{"compound": "Au3Zn", "space_group": "P4/mmm", "method": "PET-OMAD-S (machine-learned potential)", "volume [Å³ per atom]": 16.1, "measured": "Au3Zn (Cmce): volume 16.26 Å³/atom (diffraction)"}